First-principles data

| Formula | Space group | Case | Functional | Remark | Result | experimental value |
|---|---|---|---|---|---|---|
| KCo2As2 | I4/mmm, tetragonal | - | r2SCAN | - | Vzz(K) -1.42 ×10²¹ V/m²; electric field gradient asymmetry η at the potassium nucleus 0.00; modulus of the potassium nuclear quadrupole coupling e²Qq/h 2.07 MHz; highest NQR transition frequency for K 1.03 MHz; Vzz(Co) -1.06 ×10²¹ V/m²; electric field gradient asymmetry η at the cobalt nucleus 0.00 | - |
| ZnMo8O10 | I41 | - | r2SCAN+U shifted to the HSE06 gap | - | refractive index at 589 nm (E ⊥ c) 3.41; nc(589 nm) 3.74 | - |
| Rb2K4O | P-6m2 | (10-11) surface | r2SCAN | - | surface energy σ 0.09 J/m2 | - |
| Ge2N2O | Imm2, orthorhombic | +1% equibiaxial strain in (100) | r2SCAN+rVV10 | - | harmonic mean of the directional hole effective masses 1.347 m_e; strain energy 1.140 meV per atom; direction-averaged in-plane stress σip (positive for tension) 1.758 GPa | - |
| RbMnCrF6 | P312, trigonal | - | HSE06 | - | theoretical minimum vertical gap between the valence and conduction bands 5.07 eV | - |
| CdGa2Se3S | P1, triclinic | - | r2SCAN + spin-orbit coupling | - | spin-orbit split-off energy 0.32 eV; spin-orbit-induced spin splitting in the valence band 0.00 meV; k-linear spin-splitting coefficient of the valence band 0.06 eV Å; SOC-induced conduction-band spin splitting 0.00 meV; CB spin-splitting coefficient α 0.11 eV Å | - |
| RbKSe5 | Cm | (010) surface, 16.8 Å film | HISS | doubtful: the cells may differ in a second way, such as a distortion that only some of them made, so their differences needn't come from the stated change | surface ionization energy 4.96 eV | - |
| VInAsF6 | P3, trigonal | with the lattice vectors of VInSbF6 | mBJ | - | magnetic moment 0.33 μB per atom | - |
| NaTlIrF6 | P-31c, trigonal | - | r2SCAN | - | formation energy from the elements -2.10 eV per atom | - |
| SrMg2InZn | I4mm | on the lattice of SrMg2InSn | LDA (VWN) | - | average DOS within approximately ±0.2 eV of the Fermi level 0.656 states/eV per atom | - |
| Sr2Si5N8 | Pmn21, orthorhombic | - | an estimate of Ce³⁺'s light (PBEsol ΔSCF and a learned potential's force constants, scaled to measurement) | - | estimated Ce³⁺ 5d→4f emission energy 2.57 eV | - |
| Ca2Ga2O2Se3 | P-3m1 | at 600 K | r2SCAN+rVV10 | - | lattice thermal conductivity (κl) along [100] 5.3 W/m-K; κL,b 5.3 W/m-K; κ_lat (c axis) 0.65 W/m-K | - |
| C17H20N2O | P1, triclinic | - | r2SCAN+rVV10 shifted to the HSE06 gap | - | threshold energy for direct absorption of 1 per micrometer 4.49 eV; theoretical absorption onset energy minus bandgap 0.07 eV; threshold energy for direct absorption of 10 per micrometer 4.50 eV; direct-transition absorption coefficient α(589 nm) 0.00 per μm; photovoltaic efficiency limit of a 0.5 μm film from direct optical transitions 0.0 % | - |
| CuZn2(BC4N4)3(CN)4 | Cm, monoclinic | - | r2SCAN+rVV10 | - | cell volume per atom 15.1 Å³ per atom | - |
| HgI2 | - | sheet | PBEsol | - | ionization energy 6.37 eV | - |
| Ba2CuZn | R3m | - | rVV10 | - | bulk modulus B0 17 GPa | - |
| CuAu-I ordered In0.5Ga0.5As | - | complex of silicon incorporated on the gallium sublattice and an indium vacancy defect, modeled as an ordered alloy | r2SCAN | Si_Ga–v_In(-1) can rearrange into a lower defect; Si_Ga–v_In(-2) can rearrange into a lower defect; Si_Ga–v_In can rearrange into a lower defect | ε(1−/2−) − Ev 0.34 eV | - |
| PbZn8Sn3O16 | P2, monoclinic | - | derived from HSE06 and from an estimate of the branch point (r2SCAN) | - | EBP − E_CBM (shifted) 0.52 eV | - |
| gallium(III) arsenide (GaAs) | - | migration of the zinc interstitial, charge state +2 | HSE06 | - | activation energy for 3D migration 0.47 eV | - |
| wolframite indium tantalate | - | - | r2SCAN | - | cell volume per atom 12.1 Å³ per atom | volume 11.98 Å³/atom (diffraction) |
| NdPtGe | I41md | - | Meep, on r2SCAN | - | polarization extinction ratio (PER) of the wire grid at 365 nm 22.3 dB; WGP transmittance at 365 nm 67 % | - |
| C4H4CoN2O6V2 | C2/c, monoclinic | - | r2SCAN+rVV10 | - | Co RMS displacement per axis at 298 K 0.088 Å; V RMS displacement per axis at 298 K 0.077 Å; C RMS displacement per axis at 298 K 0.126 Å; O RMS displacement per axis at 298 K 0.106 Å; N RMS displacement per axis at 298 K 0.110 Å; H RMS displacement per axis at 298 K 0.202 Å | - |
| Pd7InSb2As2 | I4/mmm, tetragonal | - | r2SCAN | - | As 4p PDOS at EF (states/eV/As atom) 0.47 | - |
| CsRbMgPb | P21/m, monoclinic | - | r2SCAN shifted to the HSE06 gap | - | refractive index at 589 nm for light polarized at 52° to a 2.48; index of refraction along b at a wavelength of 589 nm 2.90; n at 589 nm along the indicatrix axis 36° from the crystallographic c axis 2.28 | - |